DFT results

Crystal & Space group & System & Method & Bulk modulus [GPa] & experimental value \\
\hline
RbCdInBr$_6$ (rubidium cadmium indium bromide) & P312, no. 149 & - & DFT (PBEsol) & 14 & - \\
Mg$_7$Au$_2$Sn intermetallic & I4/mmm, no. 139 & - & r2SCAN meta-GGA & 56 & - \\
stannite SnHgCu$_2$Te$_4$ & - & - & DFT (PBEsol) & 51 & - \\
CsRhS2 & R-3m & - & DFT (PBEsol) & 72 & - \\
TiGeSe4 & Cmc21 & - & r²SCAN+rVV10 & 33 & - \\
La$_3$Rh$_2$Al$_9$ intermetallic & Immm, no. 71 & - & r2SCAN meta-GGA & 87 & - \\
HfSnPb & C2/m & 2 + 2 superlattice & PET-MAD-S 1.6 (machine-learned potential) & 77 & - \\
Ta4NbMo7 & I4/mmm & - & DFT (PBEsol) & 251 & - \\
Fe$_3$Ga$_2$Si$_4$ (iron gallium silicide) & Cmcm, no. 63 & - & r2SCAN meta-GGA & 188 & - \\
Ba$_2$Ag$_2$F$_7$ (barium silver fluoride) & C2/m, no. 12 & - & r2SCAN meta-GGA & 48 & - \\
LuTiO$_3$ (lutetium titanium oxide) & Cc, no. 9 & - & r²SCAN+U & 167 & - \\
Ag$_2$SiSe$_3$ & Cmc2$_1$, no. 36 & - & PET-OMAD-S (machine-learned potential) & 49 & - \\
LaRuGa$_6$ intermetallic & P4/mmm, no. 123 & - & r2SCAN meta-GGA & 92 & - \\
PbSe & Cm & - & r²SCAN+rVV10 & 31 & PbSe (rock salt, Fm-3m): bulk modulus = 47.9 GPa (298 K, high-pressure neutron powder diffraction) \\
LaGdCuO$_4$ (lanthanum gadolinium copper oxide) & Pbcm, no. 57 & - & r²SCAN+U & 139 & - \\
maleevite (BaSi$_2$B$_2$O$_8$) & - & - & r2SCAN meta-GGA & 76 & - \\